Task: estimate the DFT-HSE06 result for the (111) face of orthorhombic gadolinium cuprate (space group No. 64) (terminated by 2 O over 2 Gd, from the bulk band edges).
Answer: surface ionisation energy 6.08 eV

Task: estimate the DFT-HSE06 result for the (001) face of monoclinic lutetium niobate (space group No. 13) (terminated by O over O and LuNb, from the bulk band edges).
Answer: surface ionisation energy 8.58 eV

Task: estimate the DFT (LDA) result for the (11-20) face of trigonal ordered AlAs0.25Sb0.75 (space group No. 156) (8.5 Å thin film).
Answer: surface ionisation energy 5.17 eV

Q: What does DFT-r2SCAN give for the (010) face of orthorhombic barium uranate (space group No. 57) (terminated by 2 O over O, from the bulk band edges)?
A: The surface ionisation energy is 5.65 eV.

Q: What does DFT-HSE06 give for the (001) face of tetragonal ordered Mg0.25Cd0.5Zn0.25Se (space group No. 82) (terminated by Cd (out of MgCd) over 2 Se, from the bulk band edges)?
A: The surface ionisation energy is 6.06 eV.

Task: estimate the DFT-HSE06 result for the (0001) face of trigonal BaTiRuO6 (space group No. 149) (terminated by half a layer of Ba over 3 O, from the bulk band edges).
Answer: surface ionisation energy 4.65 eV

Task: estimate the DFT-HSE06 result for the (100) face of monoclinic CsSi(P2O7)F (space group No. 4) (terminated by O over F, O and Si, from the bulk band edges).
Answer: surface ionisation energy 9.28 eV

Task: estimate the DFT-HSE06 result for the (110) face of weberite-type Y3TaO7 (space group No. 20) (terminated by O over 2 O, from the bulk band edges).
Answer: surface ionisation energy 7.04 eV

Task: estimate the HISS result for a film with its surfaces parallel to the (001) planes of RbNaCdO2 (thickness: approx. 7 Å, indexing: ordered cell, substitution: Cs for outermost Rb).
Answer: ionisation energy 4.64 eV

Task: estimate the r²SCAN+U result for the (001) face of triclinic K2Ni(H2P2O7)2·2H2O (space group No. 2) (terminated by O over H, O and HO, from the bulk band edges).
Answer: surface ionisation energy 7.54 eV

Task: estimate the r²SCAN+rVV10 result for the (100) face of pyrite-type ruthenium diselenide.
Answer: surface ionisation energy 5.20 eV

Q: What does DFT-HSE06 give for the (201) surface of Sr2MnTe2F2 (space group P-4m2) (ending in Mn over Te, Sr, half a plane of F and Te, from the bulk band edges)?
A: The surface ionisation energy is 4.41 eV.

Q: What does DFT-HSE06 give for the (100) surface of FeTiTaO6 (space group P42nm) (ending in 3 O over FeTiTa, from the bulk band edges)?
A: The surface ionisation energy is 8.77 eV.

Task: estimate the r²SCAN+U result for the (0001) surface of ilmenite-type MnSnO3 (space group R-3).
Answer: surface ionisation energy 5.01 eV

Task: estimate the r²SCAN+rVV10 result for the (111) face of CsCl-type barium selenide (terminated by half a layer of Ba over Se, from the bulk band edges).
Answer: surface ionisation energy 3.74 eV
When BaSe (cubic, Fm-3m) is measured, the surface ionisation energy is 4.7 eV (298 K, photoelectric threshold).

Task: estimate the r²SCAN+U result for the (001) face of monoclinic Y2MgVO6 (space group No. 14) (terminated by Y2O2 over 2 O, from the bulk band edges).
Answer: surface ionisation energy 3.42 eV

Task: estimate the mBEEF result for the (100) face of tetragonal Rb2MgCl2I2 (space group No. 139) (5.1 Å thin film).
Answer: surface ionisation energy 6.21 eV

Task: estimate the HSE03 result for a 2D form of monoclinic tin(II) iodide (space group No. 12) (2-layer slab).
Answer: surface ionisation energy 6.15 eV
In experiments on SnI2 (C2/m), the surface ionisation energy is 5.64 eV (film, UPS).

Q: What does HLE17 give for the (010) face of monoclinic TbH2O2Cl (space group No. 11) (3.6 Å thin film) (remark: not the ground state; doubtful: the cells may differ in a second way, such as a distortion that only some of them made, so their differences needn't come from the stated change)?
A: The surface ionisation energy is 8.29 eV.

Q: What does DFT-r2SCAN give for the (010) surface of Zn2AlPN4 (space group Pc)?
A: The surface ionisation energy is 5.32 eV.

Task: estimate the DFT-PBEsol result for the (001) surface of RbSrCl3 (space group Pnma) (11.4 Å film).
Answer: surface ionisation energy 6.76 eV

Q: What does HISS+SOC give for the (110) face of orthorhombic LaYSc2O6 (space group No. 31) (9.3 Å thin film)?
A: The surface ionisation energy is 6.19 eV.

Task: estimate the DFT-HSE06 result for the (010) face of monoclinic ordered Mg0.5Cd0.5S0.5Se0.5 (space group No. 6) (18.7 Å thin film).
Answer: surface ionisation energy 6.61 eV

Task: estimate the DFT-r2SCAN result for the (11-1) surface of CuAlTeSe (space group Cc) (ending in Cu over Se and Cu, from the bulk band edges).
Answer: surface ionisation energy 5.04 eV

Q: What does DFT-HSE06 give for the (101) face of stannite-type CuZn2InS4 (terminated by half a layer of Cu over S, from the bulk band edges)?
A: The surface ionisation energy is 6.18 eV.

Task: estimate the DFT-HSE06 result for a 2D form of C3NH5Cl.
Answer: ionisation energy 7.54 eV

Task: estimate the DFT-HSE06 result for the (100) face of cubic Ca6GeO8 (space group No. 225) (terminated by O over Ca4O2, from the bulk band edges).
Answer: surface ionisation energy 5.24 eV

Q: What does DFT-HSE06 give for the (11-2) face of monoclinic BaPt(PO4)2 (space group No. 12) (terminated by O over O and O, from the bulk band edges)?
A: The surface ionisation energy is 8.00 eV.

Q: What does DFT-HSE06 give for the (0001) face of CdI2-type titanium dichloride (terminated by Cl over Ti, from the bulk band edges)?
A: The surface ionisation energy is 5.44 eV.

Q: What does DFT-PBEsol give for the (010) face of orthorhombic BaAg2VS4 (space group No. 23) (3.5 Å thin film)?
A: The surface ionisation energy is 4.31 eV.

Task: estimate the DFT-r2SCAN result for the (001) face of monoclinic CsLa3SnTe3 (space group No. 11).
Answer: surface ionisation energy 1.01 eV

Task: estimate the r²SCAN+rVV10 result for the (0001) surface of PbGeTeO6 (space group P312).
Answer: surface ionisation energy 5.74 eV